With HSE06, we obtain for YLuAu<sub>2</sub>In<sub>4</sub> (Amm2) a calculated bandgap energy of 0.0 eV.

Experiment gives CsCuS6 (P-1) a band gap of 2.2 eV. With r2SCAN+rVV10, we obtain for CsCuS<sub>6</sub> (P-1) a calculated bandgap energy of 1.0 eV.

With HSE06, we obtain for Tl2MnBr4 (P21/m) a calculated bandgap energy of 4.1 eV.

Calculations on CdCN<sub>2</sub> (P6<sub>3</sub>/mmc) with r2SCAN+D4 yield a calculated bandgap energy of 2.6 eV.

Calculations on Sb<sub>2</sub>STe<sub>2</sub> (P2/m) with B3PW91 yield a calculated bandgap energy of 0.9 eV.

With HSE06, we obtain for Al5As4Sb (I-4m2) (+1% uniaxial strain along [001], other dimensions held) a calculated bandgap energy of 1.8 eV.

Calculations on Mn6S4SeTe (Cm) with PBEsol+DMFT (remark: not the ground state) yield a calculated bandgap energy of 2.2 eV.

In the lab, CaMoO4 (I41/a) shows a band gap of 3.79 eV (tetragonal scheelite, powder, UV-vis diffuse reflectance). Calculations on scheelite-type CaMoO<sub>4</sub> (I4<sub>1</sub>/a) (on the r2SCAN structure) with evGW0 yield a calculated bandgap energy of 6.0 eV.

With HSE06, we obtain for TmYAg2Te4 (Cmm2) (remark: 4f levels left out) a calculated bandgap energy of 1.4 eV.

Calculations on TiP2O7 (Pa-3) with HSE06 yield a calculated bandgap energy of 4.6 eV.

Calculations on Ti<sub>3</sub>VC<sub>2</sub>P<sub>2</sub> (P-3m1) with HSEsol yield a calculated bandgap energy of 0.0 eV.

With revTPSS, we obtain for Rb<sub>2</sub>KTlCl<sub>4</sub> (P2/m) (on the lattice of Rb2KTlBr4) a calculated bandgap energy of 4.4 eV.

Calculations on YCr2CoC (P4/mmm) with HSE06 (remark: doubtful: it relaxed to a cell whose proportions differ from the given one's by over 8%) yield a calculated bandgap energy of 0.0 eV.

Experimentally, bulk Co3Si (phase not stated) has a band gap of 0 eV (metallic, no gap). Calculations on the (101) facet of Co<sub>3</sub>Si (I4/mcm) (6.0 Å film) with HSEsol yield a calculated bandgap energy of 0.0 eV.

Calculations on ZrSiC<sub>2</sub> (P6<sub>3</sub>mc) with HSE06 yield a calculated bandgap energy of 1.3 eV.

With r2SCANh, we obtain for K<sub>2</sub>AuAl<sub>3</sub>Te<sub>6</sub> (C2/c) a calculated bandgap energy of 2.6 eV.